With hybrid DFT (HSE06), we obtain for NaTlBaO3 [Cc, #9] a calculated band gap of 2.41 eV.
With DD-r2SCANH with spin-orbit coupling, we obtain for LuBi3O6 [R-3, #148] a calculated band gap of 3.71 eV.
With hybrid DFT (HSE06), we obtain for Na3UF8 [I4/mmm, #139] a calculated band gap of 3.35 eV.
Calculations on TaCoGe [P6_3mc, #186] with SOGGA11 yield a calculated band gap of 0.00 eV.
Calculations on Sc2O2Se [P-3m1, #164] with hybrid DFT (HSE06) yield a calculated band gap of 2.17 eV.
Calculations on LiScSTe [P3m1, #156] with DFT (PBEsol) yield a calculated band gap of 0.83 eV.
With PBEsol+DMFT, we obtain for Hf2MoS6 [R-3] (at 2 GPa) a calculated band gap of 0.00 eV.
Calculations on Mg3GeO [Imma, #74] with TPSS yield a calculated band gap of 0.00 eV.
With DFT (r2SCAN), we obtain for Cs2KCo(CN)6 [P2_1/c, #14] a calculated band gap of 4.89 eV.
Calculations on vacancy-ordered double perovskite Rb2TeBr6 with hybrid DFT (HSE06) yield a calculated band gap of 2.42 eV. When it is measured, the optical gap is 2.07 eV (powder, UV-visible absorption edge).
With hybrid DFT (HSE06), we obtain for SrMg3SnN4 [I4_1/a, #88] a calculated band gap of 2.58 eV.
With hybrid DFT (HSE06), we obtain for TlCuPS3 [P2_1/c, #14] a calculated band gap of 3.04 eV.